Calculated properties

Calculations on AlNO₄ in #82 with DFT (PBE) yield a lattice constant a of 4.576 Å, a lattice constant c of 6.502 Å, a density of 2.561 g/cm³, a mean distance to the nearest neighbour of 1.451 Å and a shortest distance between two atoms of 1.383 Å. Calculations on zinc-blende BP (P = 2 GPa) with DFT (PBEsol) yield a lattice constant a of 4.504 Å, a density of 3.038 g/cm³, a mean distance to the nearest neighbour of 1.950 Å, a shortest distance from P to its first shell of neighbours of 1.950 Å, a longest distance from P to its first shell of neighbours of 1.950 Å and a change in volume of -1.149 %. In the lab, BP (cubic, F-43m) at ambient pressure shows a density of 2.9 g/cm³ (298 K). In the lab, BP (zinc blende, F-43m) at ambient pressure shows a = 4.538 Å (single crystal, 100 K, single-crystal XRD). With DFT (PBEsol), we obtain for TiTaW2 in P4mm a lattice constant a of 3.160 Å, a lattice constant c of 6.472 Å, a density of 15.33 g/cm³ and a mean distance to the nearest neighbour of 2.732 Å. Calculations on NaAlSi in #129 (P = 6 GPa) with DFT (PBEsol) yield a lattice constant a of 3.977 Å, a lattice constant c of 6.957 Å, a density of 2.356 g/cm³, a mean distance to the nearest neighbour of 2.637 Å, a shortest distance from Al to its first shell of neighbours of 2.509 Å and a longest distance from Al to its first shell of neighbours of 2.509 Å. Measurements on NaAlSi (anti-PbFCl type, P4/nmm) at ambient pressure find a = 4.122, c = 7.363 Å (single crystal, single-crystal XRD). Calculations on BaSnHf₂O₆ in #25 with r2SCAN meta-GGA yield a lattice constant a of 4.144 Å, a lattice constant b of 8.285 Å and a lattice constant c of 4.165 Å. Calculations on Ta₂Nb₃N₅ in #187 with DFT (PBEsol) yield a lattice constant a of 2.931 Å and a lattice constant c of 14.32 Å. With DFT (PBEsol), we obtain for PbSb2O6 in P-31m (+2% biaxial strain in the (0001) plane) a lattice constant a of 5.441 Å, a lattice constant c of 5.241 Å, a density of 6.755 g/cm³, a mean distance to the nearest neighbour of 2.086 Å, a shortest distance from O to its first shell of neighbours of 2.026 Å and a longest distance from O to its first shell of neighbours of 2.026 Å. Measurements on unstrained PbSb2O6 (P-31m) find a = 5.295, c = 5.372 Å (single crystal, single-crystal X-ray diffraction). Calculations on Ba₃Al₂Si₂ in #71 with r2SCAN meta-GGA yield a lattice constant a of 4.306 Å, a lattice constant b of 5.141 Å, a lattice constant c of 19.96 Å, a density of 3.925 g/cm³ and a mean distance to the nearest neighbour of 2.970 Å. In experiments on it, a = 4.204, b = 5.081, c = 19.57 Å (diffraction, on the paper's own axes). Calculations on cubic K₃Bi (P = 1.5 GPa) with r2SCAN meta-GGA yield a lattice constant a of 8.347 Å, a density of 3.726 g/cm³, a mean distance to the nearest neighbour of 3.614 Å, a shortest distance from K to its first shell of neighbours of 3.614 Å, a longest distance from K to its first shell of neighbours of 3.614 Å and a change in volume of -8.761 %. Experimentally, K3Bi (HT, BiF3 type, Fm-3m) at ambient pressure has a = 8.805 Å (phase stable above 673 K). Experimentally, K3Bi (hexagonal, P63/mmc) at ambient pressure has a density of 2.98 g/cm³ (calculated (X-ray) density). With PBE+D3(BJ), we obtain for NbWMo2S8 in Pmm2 (-2% uniaxial strain along [100]) a lattice constant a of 3.126 Å, a lattice constant b of 11.97 Å, a lattice constant c of 5.555 Å, a density of 5.794 g/cm³, a mean distance to the nearest neighbour of 2.402 Å and a shortest distance from Nb to its first shell of neighbours of 2.427 Å. With DFT (PBEsol), we obtain for rhombohedral BaTiO₃ in #160 (uniaxial strain ∥ [0001]: -1.5%) a lattice constant a of 5.647 Å, a lattice constant c of 6.819 Å, a density of 6.169 g/cm³, a mean distance to the nearest neighbour of 2.068 Å, a shortest distance from Ba to its first shell of neighbours of 2.747 Å and a longest distance from Ba to its first shell of neighbours of 2.848 Å. In experiments on unstrained BaTiO3 (P4mm), the density is 6 g/cm³ (300 K). In experiments on unstrained BaTiO3 (R3m), a = 5.656, c = 6.953 Å (diffraction). With DFT (PBE), we obtain for Sb substituting for Si in ZnSiO3 in R32 (1 in 8) a lattice constant a of 5.047 Å, a lattice constant c of 13.02 Å, a mean distance from the doped site to its 6 nearest neighbours of 2.120 Å and a change in volume per atom of 4.116 %. Calculations on Dy₂MnSi₄ in #63 with DFT (PBE) yield a lattice constant a of 3.828 Å, a lattice constant b of 36.53 Å and a lattice constant c of 3.785 Å. Calculations on GaAlP₂ in #115 (biaxially strained by +2.4% in the (110) plane) with DFT (PBEsol) yield a lattice constant a of 3.858 Å, a lattice constant c of 5.577 Å, a density of 3.176 g/cm³, a mean distance to the nearest neighbour of 2.380 Å, a shortest distance from P to its first shell of neighbours of 2.379 Å and a longest distance from P to its first shell of neighbours of 2.381 Å. With r2SCAN meta-GGA, we obtain for NbMoRuC in #187 a lattice constant a of 3.025 Å, a lattice constant c of 13.44 Å, a density of 9.415 g/cm³ and a mean distance to the nearest neighbour of 2.283 Å. Calculations on CsI in Fm-3m with DFT (PBEsol) yield a lattice constant a of 7.646 Å, a density of 3.861 g/cm³ and a mean distance to the nearest neighbour of 3.823 Å. As measured, CsI (Fm-3m) has a = 7.66 Å (β, rock-salt). As measured, CsI (Pm-3m) has a density of 4.51 g/cm³ (298 K, unactivated).